Computed values

| compound | symmetry | system | measured | method | remark | result |
|---|---|---|---|---|---|---|
| Ti<sub>3</sub>Mo<sub>2</sub>Zn | P4/mmm, tetragonal | - | - | PET-OMat-S (machine-learned potential) | - | elastic constant C<sub>11</sub> 179.5 GPa; elastic constant C<sub>12</sub> 119.3 GPa; elastic constant C<sub>13</sub> 107.1 GPa; elastic constant C<sub>33</sub> 161.1 GPa; elastic constant C<sub>44</sub> -10.12 GPa |
| CaAlO(BO3) | Cccm | - | - | DFT (r2SCAN) | - | ρ<sub>calc</sub> 2.59 g/cm3; E<sub>hull</sub> (compound itself excluded from the hull) 12 meV/atom; cohesive energy 6.46 eV per atom |
| Sn<sub>4</sub>GeS<sub>6</sub> | Cc, monoclinic | - | - | r2SCAN+rVV10 | elastically unstable | ρ<sub>calc</sub> 4.00 g/cm3 |
| CaSmCuO<sub>3</sub>Cl | P4/nmm, tetragonal | - | - | DFT (r2SCAN) | - | formation energy per atom -2.62 eV per atom |
| PrMg<sub>2</sub>Ni | Cmcm, orthorhombic | double counting: fixed, bands: pbesol, kelvin: 600 | - | PBEsol+DMFT at 600 K with a fixed double counting, paramagnetic | 4f levels left out; 4f moments left out | paramagnetic DMFT band gap 0.0 eV; ratio of the DMFT effective mass to the band mass 1.07; coefficient of the T-linear electronic heat capacity per formula unit in DMFT 7.3 mJ/(mol K²); largest persistent on-site moment along one axis in the paramagnetic DMFT solution 0.04 Bohr magnetons; largest single-axis instantaneous local moment from dynamical mean-field theory 0.92 Bohr magnetons |
| tetradymite-type Sb<sub>2</sub>Te<sub>2</sub>Se | R-3m, rhombohedral | - | volume = 30.32 Å³/atom (302 K, diffraction) | r2SCAN+rVV10 | - | atomic volume 31.1 Å^3/atom |
| Mg5Zn(NO3)(OH)7F4 | P21 | - | - | hybrid DFT (HSE06) | - | theoretical lowest direct bandgap 4.17 eV |
| KCuZrF<sub>7</sub> | Cmcm, orthorhombic | - | - | r2SCAN+U | - | formation energy per atom -3.26 eV per atom |
| PdNiSn<sub>2</sub> | P-3m1, trigonal | (11-20) face, 8.0 Å film | - | HSE12s | - | D(E) averaged from about 0.2 eV below to about 0.2 eV above E<sub>F</sub> 0.504 states/eV per atom |
| CaIn<sub>2</sub>SnBr<sub>6</sub> | R3, rhombohedral | - | - | r2SCAN+rVV10 | - | CBM effective mass 1.30 m_e |
| half-Heusler YPdBi | F-43m | Te on Bi's site | - | DD-RSH-CAM | - | transition level ε(+/0) measured from the VBM 0.08 eV; transition level ε(+/0) measured down from the CBM 0.02 eV |
| LiCrBr<sub>4</sub> | P2/m, monoclinic | at 300 K | - | r2SCAN+U+rVV10 | - | lattice contribution to the thermal conductivity parallel to a 0.76 W/mK; b-axis lattice thermal conductivity 5.4 W/mK; κ<sub>ph</sub> ∥ c 2.1 W/mK |
| AgSbSe<sub>2</sub> (silver antimony selenide) | Pnma, orthorhombic | - | AgSbSe2 (Fm-3m): formation enthalpy = -91 kJ/mol, or -0.236 eV/atom (298 K, EMF); AgSbSe2 (halite, Fm-3m): density = 6.6 g/cm³ | r2SCAN+rVV10 | - | convex hull distance ΔE<sub>hull</sub> 28 meV/atom; cohesive energy 3.05 eV per atom; ρ<sub>calc</sub> 6.09 g/cm3; formation energy with SOC -0.197 eV per atom |
| CsGdS2 | R-3m | (10-14) surface, ending in S over CsGd | - | r2SCAN+rVV10 | - | filled surface-state position with respect to the VB maximum 0.11 eV; azimuthally averaged tensile surface stress 0.5 N/m |
| In<sub>5</sub>As<sub>3</sub>Se<sub>3</sub> | Pmm2, orthorhombic | - | - | DFT (r2SCAN) | - | non-SOC r2SCAN band gap 0.42 eV |
| ErAg2In | Fm-3m | - | - | DFT (r2SCAN) | - | imaginary part of the interband dielectric function at 0.5 eV 17; imaginary part of the interband dielectric function at 0.75 eV 12; imaginary part of the interband dielectric function at 1 eV 21; imaginary part of the interband dielectric function at 1.25 eV 24; imaginary part of the interband dielectric function at 1.5 eV 21; imaginary part of the interband dielectric function at 2 eV 23 |
| AgHg2AlTe4 | I-42m | Ni on Al's site, in the growth that favours it most | - | r2SCAN+rVV10 with HSE06 band edges | - | formation energy with the Fermi level at midgap 0.90 eV |
| Sc5GeS5 | C2/m | - | - | DFT (r2SCAN) | - | CIE 1976 lightness 61; CIE a* 2; b* 0.00; chroma C* 2 |
| AuSn<sub>2</sub>Te | R3m, rhombohedral | - | - | r2SCAN+rVV10 | - | ω<sub>p</sub> 6.07 eV; √⟨v_F²⟩ 9.89 ×10⁵ m/s; ρλ 13.8 ×10⁻¹⁶ Ω m²; lowest free-carrier plasma energy 5.91 eV; largest principal plasma frequency 6.39 eV; figure of merit ρλ along the optimal transport axis 12.9 ×10⁻¹⁶ Ω m² |
| RbH<sub>2</sub>I<sub>3</sub>O<sub>9</sub> | P1, triclinic | H self-interstitial (H<sub>i</sub>), in equilibrium with the phases into which the crystal would decompose | - | r2SCAN with HSE06 band edges | - | energy of formation for net charge +1 with the electron chemical potential at the VBM -1.19 eV; energy of formation for net charge 0 with the electron chemical potential at the VBM 1.84 eV; energy of formation for net charge -1 with the electron chemical potential at the VBM 4.08 eV |
| YHf<sub>3</sub>Ir<sub>2</sub> | Pmc2<sub>1</sub>, orthorhombic | 193Ir Mössbauer spectrum | - | DFT (r2SCAN) | - | average Mössbauer isomer shift (IS) referenced to iridium metal 2.36 mm/s |
| K<sub>2</sub>AuAlCl<sub>6</sub> | C2, monoclinic | - | - | r2SCAN+rVV10 | - | n(K 3p) per atom summed over filled states 6.0; occupied K 3p band centre relative to the VBM -11.93 eV; n(Au 5d) per atom summed over filled states 9.6; occupied Au 5d band centre relative to the VBM -1.48 eV; n(Al 3p) per atom summed over filled states 1.5; n(Cl 3p) per atom summed over filled states 5.5 |
| C-type yttrium oxide | - | Ge on the Y site adjacent to H at an interstitial site (Ge<sub>Y</sub>–H<sub>i</sub>) | - | DFT (r2SCAN) | some electrons of Ge_Y–H_i(-4) may be the host's own | transition level ε(2-/4-) measured from the VBM 4.74 eV |
| wurtzite ZnO | P63mc | S on O's site next to a vacancy of Zn | - | hybrid DFT (HSE06) | S_O–v_Zn can rearrange into a lower defect | transition level ε(+/0) measured from the VBM 1.06 eV; transition level ε(+/0) measured down from the CBM 1.47 eV; transition level ε(0/2-) measured from the VBM 1.68 eV; transition level ε(0/2-) measured down from the CBM 0.85 eV |